Calculated properties

- akimotoite (magnesium metasilicate) (No. 148): r2SCAN meta-GGA bulk modulus 212 GPa [experiment: bulk modulus 212 GPa (ilmenite, adiabatic)]
- trigonal Ru2Co5Ni3 (No. 156): DFT (PBEsol) density of electronic states g(E) within roughly 0.2 eV on either side of the Fermi level 1.150 states/eV per atom, spin polarization ratio near the Fermi energy -36.23 %, highest spin moment of any atom 1.716 μB
- tetragonal LaAgBiO (No. 129): r2SCAN meta-GGA density of states at the Fermi level 0.24 per eV per atom
- hexagonal Ca2Ag7Al12 (No. 174): r2SCAN meta-GGA dNN(Ag–Al) 2.60 Å, dNN(Ca–Ag) 3.18 Å
- tetragonal La2Au4Ga3Sb (No. 115), neutral Ga_Au (site 2 of 3), simulation box of 30 atoms: r2SCAN meta-GGA avg. 1NN radial relaxation around the defect (+ outward, − inward) 0.011 Å, maximum host-atom displacement 0.028 Å
- monoclinic Rh2In5 (No. 12): RPBE DFT-RPBE adsorption energy E_ads of H -0.20 eV
- monoclinic Sr2SnH8 (No. 12): r2SCAN meta-GGA atomic volume 14.7 A^3/atom
- NdOs4B4 (P42/n): r2SCAN meta-GGA bulk modulus 272 GPa
- tetragonal LaRuSi3 (No. 107): DFT (PBEsol) calculated band-gap energy 0.00 eV [experiment: band gap 0 eV (a metal, no gap)]
- hafnium silicate (101) (I41/amd)/ScPtSb(110) (F-43m) heterointerface: r2SCAN+rVV10 with HSE06 band edges valence band offset (HfSiO4 relative to ScPtSb) -4.87 eV, conduction band offset (HfSiO4 relative to ScPtSb) 1.65 eV
- monoclinic CsTlGeOS2 (No. 12): r2SCAN+rVV10 electric field gradient Vzz at Cs 6.66 ×10²¹ V/m², ηQ(Cs) 0.28, unsigned quadrupole coupling constant (QCC) of Cs 0.552 MHz, max. NQR freq. (Cs) 0.117 MHz, electric field gradient Vzz at Tl -18.0 ×10²¹ V/m², ηQ(Tl) 0.09
- baddeleyite-type titanium(IV) oxide (No. 14), conduction electrons: r2SCAN + spin-orbit coupling maximum power factor divided by relaxation time at 300 K 23 ×10¹⁰ W/(m K² s), maximum power factor divided by relaxation time at 600 K 39 ×10¹⁰ W/(m K² s), maximum power factor divided by relaxation time at 900 K 43 ×10¹⁰ W/(m K² s)
- monoclinic indium gallium zinc oxide (No. 10), V_O–Sn_In pair, ordered alloy: HSE06 hybrid DFT M_tot (q = +3) 0 μB, M_tot (q = +1) 0 μB
- tetragonal Sc2InAl2 (No. 127): r2SCAN meta-GGA percentage of the positive CTE contribution offset by negative-Grüneisen modes at 300 K (r2SCAN) 0.00 %, direction-averaged CLTE at 300 K (full QHA with r2SCAN) 13.4 ×10⁻⁶ K⁻¹
- monoclinic Pb2Np3S8 (No. 12): r2SCAN+rVV10 Pb 6s electron count per atom (filled states) 1.9, occupied Pb 6s band centre relative to the VBM -7.01 eV, Pb 6p electron count per atom (filled states) 1.4, Np 6d electron count per atom (filled states) 2.3, Np 5f electron count per atom (filled states) 3.9, occupied Np 5f band centre relative to the VBM -0.93 eV
- Ta3Al2C(100) (P4132)/tungsten(100) (Im-3m) interface: r2SCAN+rVV10 work per unit area to separate the interface into two free surfaces 6.52 J/m^2, closest atomic contact across the interface 2.09 Å, contact potential difference Φ(Ta3Al2C) − Φ(W) -0.0337 eV